Calculated properties

compound; case; observed; theory; volume [Å³ per atom]
fluorite CaF2; +0.75% uniaxial strain along [110]; unstrained CaF2 (Fm-3m): volume = 13.50 Å³/atom (100 K, diffraction); PET-OMat-S (machine-learned potential); 14.0